Sb2(AsO4)(PO4) (space group Pm) (start: r²SCAN) was studied in G0W0 from r2SCAN, where its minimum direct band gap Eg (G0W0 on r2SCAN) equals 6.06 eV and its r2SCAN-based G0W0 direct–fundamental gap difference equals 0.34 eV. In2TiBr6 (space group P-31m) (start: r²SCAN) was studied in G0W0 from r2SCAN, where its minimum direct band gap Eg (G0W0 on r2SCAN) equals 1.30 eV and its r2SCAN-based G0W0 direct–fundamental gap difference equals 0.00 eV. orthorhombic TiPtO₄ (space group Cmmm) was studied in G0W0 from r2SCAN, where its minimum direct band gap Eg (G0W0 on r2SCAN) equals 1.22 eV and its r2SCAN-based G0W0 direct–fundamental gap difference equals 0.00 eV. tetragonal Li₂KPS₄ (space group I-42m) was studied in G0W0 from r2SCAN, where its minimum direct band gap Eg (G0W0 on r2SCAN) equals 4.61 eV and its r2SCAN-based G0W0 direct–fundamental gap difference equals 0.00 eV. cubic BiAuBa₂ (space group Fm-3m) (start: r²SCAN) was studied in G0W0 from r2SCAN, where its minimum direct band gap Eg (G0W0 on r2SCAN) equals 1.34 eV and its r2SCAN-based G0W0 direct–fundamental gap difference equals 0.38 eV. Within G0W0 from r2SCAN, tetragonal VO₅As (space group P4/n) is found to have a minimum direct band gap Eg (G0W0 on r2SCAN) of 4.19 eV and a r2SCAN-based G0W0 direct–fundamental gap difference of 0.09 eV. Experimentally, Ta2SrO6 (Pnma) has a band gap of 4.4 eV (orthorhombic). orthorhombic Ta₂SrO₆ (space group Pnma) was studied in G0W0 from r2SCAN, where its minimum direct band gap Eg (G0W0 on r2SCAN) equals 5.28 eV and its r2SCAN-based G0W0 direct–fundamental gap difference equals 0.00 eV. Within G0W0 from r2SCAN, cubic Y₃PS₃ (space group Pm-3m) is found to have a minimum direct band gap Eg (G0W0 on r2SCAN) of 1.51 eV and a r2SCAN-based G0W0 direct–fundamental gap difference of 0.12 eV. Measurements on Sr2InSbO6 (P21/c) find an optical gap of 4.0 eV (roughly, leaving aside a weak absorption at lower energies, at room temperature, by diffuse reflectance, on a powder). Within G0W0 from r2SCAN, Sr2InSbO6 (space group P21/c) (start: r²SCAN) is found to have a minimum direct band gap Eg (G0W0 on r2SCAN) of 4.19 eV and a r2SCAN-based G0W0 direct–fundamental gap difference of 0.05 eV. cubic LaOF (space group F-43m) was studied in G0W0 from r2SCAN, where its minimum direct band gap Eg (G0W0 on r2SCAN) equals 7.58 eV and its r2SCAN-based G0W0 direct–fundamental gap difference equals 0.00 eV. sulvanite-type TaCu₃Te₄ (start: r²SCAN) was studied in G0W0 from r2SCAN, where its minimum direct band gap Eg (G0W0 on r2SCAN) equals 2.23 eV and its r2SCAN-based G0W0 direct–fundamental gap difference equals 0.43 eV. Fe2P-type BaCl₂ (start: r²SCAN) was studied in G0W0 from r2SCAN, where its minimum direct band gap Eg (G0W0 on r2SCAN) equals 7.33 eV and its r2SCAN-based G0W0 direct–fundamental gap difference equals 0.00 eV.